{"compound": "GaYN2", "space_group": "P-4m2", "system": "(110) plane strained biaxially by +0.75%", "method": "DFT (PBE)", "electron effective mass [m₀]": 0.22}
{"compound": "TaHf2C2N", "space_group": "P-3m1", "method": "DFT (PBEsol)", "DOS within ~0.2 eV of E_F [states/eV per atom]": 0.247, "shear modulus (VRH average) [GPa]": 204.5, "Young's modulus E in the Hill approximation [GPa]": 497.6, "C11 [GPa]": 552.8, "C12 [GPa]": 143.3, "C13 [GPa]": 181.0}
{"compound": "Cd2ZrF8·6H2O", "space_group": "C2/c", "method": "r2SCAN+rVV10", "lowest optic-mode frequency ω_opt,min [cm⁻¹]": 37, "top of the phonon spectrum at Γ with the LO–TO correction applied [cm⁻¹]": 3486}
{"compound": "Al4Zn2TiHf", "space_group": "P4/mmm", "method": "r2SCAN meta-GGA", "phonon-limited resistivity at 300 K along the most conductive direction (r2SCAN) [μΩ·cm]": 6.13, "r2SCAN electrical resistivity anisotropy ratio (max/min)": 1.27, "electrical resistivity due to phonon scattering at 77 K, calculated with Ziman's formula and the r2SCAN functional [μΩ·cm]": 0.73, "temperature coefficient of the phonon-limited resistivity at 300 K in r2SCAN [% per K]": 0.395, "Drude relaxation time at 300 K (r2SCAN) [fs]": 24.9, "plasma energy ħω_p (r2SCAN) [eV]": 5.24}
{"compound": "SnGeSi4N8", "space_group": "Pm", "system": "(001) plane strained biaxially by +0.8%", "method": "GFN1-xTB (tight binding)", "m_h* (harmonic average over directions) [m₀]": 2.368, "energy difference ΔE with respect to the unstrained lattice [meV atom⁻¹]": 1.286, "average in-plane normal stress (+ tensile, − compressive) [GPa]": 2.257}
{"compound": "CuY2O4", "space_group": "I4/mmm", "system": "double counting: following, kelvin: 600", "method": "PBEsol+DMFT at 600 K, paramagnetic", "calculated paramagnetic-phase band gap from dynamical mean-field theory [eV]": 0.0, "DMFT long-time local moment along one axis in the paramagnetic state, maximum over sites [Bohr magnetons]": 0.3, "largest instantaneous local magnetic moment along one axis from DMFT [Bohr magnetons]": 0.81}
{"compound": "baddeleyite-type TiO2", "space_group": "P21/c", "experiment": "density 4.72 g/cm³ (akaogiite)", "method": "DFT (PBEsol)", "mass density [g cm⁻³]": 4.624, "⟨d_NN⟩ [angstrom]": 1.914, "length of lattice vector a [angstrom]": 4.784, "b lattice parameter [angstrom]": 4.867, "cell length c [angstrom]": 5.004, "interaxial angle β in the conventional cell [deg]": 100.0}
{"compound": "HfSiO4", "space_group": "I41/amd", "system": "+2.25% shear strain between [100] and [001]", "experiment": "unstrained HfSiO4 (I41/amd): highest zone-centre phonon 1022 cm⁻¹ (powder, Raman spectroscopy)", "method": "r2SCAN meta-GGA", "remark": "without LO-TO splitting", "maximum zone-center phonon frequency (no LO-TO splitting) [cm⁻¹]": 1028}
{"compound": "NiAs-type CuSn", "space_group": "P63/mmc", "method": "r2SCAN+rVV10", "magnetic moment per atom [Bohr magnetons per atom]": 0.0}
{"compound": "InGa2AlO6", "space_group": "Cm", "system": "+2% biaxial strain in the (010) plane, other dimensions held", "method": "DFT (PBE)", "energy difference ΔE with respect to the unstrained lattice [meV atom⁻¹]": 8.806, "average in-plane normal stress (+ tensile, − compressive) [GPa]": 6.167}
{"compound": "Li4TiSe4", "space_group": "I-42m", "method": "r2SCANh", "E_form [eV/atom]": -1.4}
{"compound": "NaSO3F·H2O", "space_group": "P21", "method": "r2SCAN+rVV10", "atomic volume [A^3/atom]": 12}